Calculations on lead orthosilicate in No. 2 with r²SCAN yield a formation energy of -2.1 eV/atom. In experiments on Pb2SiO4 (phase not stated), the formation enthalpy is -1309 kJ/mol (crystalline state).
Calculations on AgScSi₂O₆ in No. 15 with r²SCAN yield a formation energy of -2.8 eV/atom.
Calculations on ThNH in No. 129 with r²SCAN yield a formation energy of -1.4 eV/atom.
With r²SCAN, we obtain for SrIrF₆ in No. 12 a formation energy of -2.7 eV/atom.
Calculations on La₃GaTe₆ in No. 36 with r2SCAN+rVV10 yield a formation energy of -1.5 eV/atom.
With MACE-MPA-0 (machine-learned potential), we obtain for Sr₃CaRu₂O₉ in No. 14 (remark: not the ground state) a formation energy of -2.2 eV/atom.
With PET-OMATPES (a learned potential that was trained on r2SCAN), at its own relaxed structure and not DFT's, we obtain for AlB2-type scandium diboride in No. 191 a formation energy of -0.9 eV/atom. Measurements on ScB2 (P6/mmm) find a formation enthalpy of -307 kJ/mol (298 K, solute-solvent drop calorimetry).
With r²SCAN, we obtain for CuCd2TeO6 in C2/m a formation energy of -1.1 eV/atom.
With r²SCAN, we obtain for Y₃Ag₄Si₄ in No. 71 a formation energy of -0.5 eV/atom.
Calculations on Sr₂MgCl₆ in No. 12 with GGA-PBEsol yield a formation energy of -2.3 eV/atom.
Calculations on Sc₂Al in No. 194 with GGA-PBE yield a formation energy of -0.4 eV/atom.
With LDA, we obtain for 2-manganese tetraphosphide a formation energy of -0.5 eV/atom.
With r²SCAN, we obtain for BaVN₂ in No. 64 a formation energy of -1.3 eV/atom.
Calculations on GaSi₃ in No. 147 with r²SCAN yield a formation energy of 0.0 eV/atom.
With r²SCAN, we obtain for Pd3AuBi2Sb6 in R-3 a formation energy of -0.2 eV/atom.
With r²SCAN, we obtain for TaNbNi2 in Imma a formation energy of -0.2 eV/atom.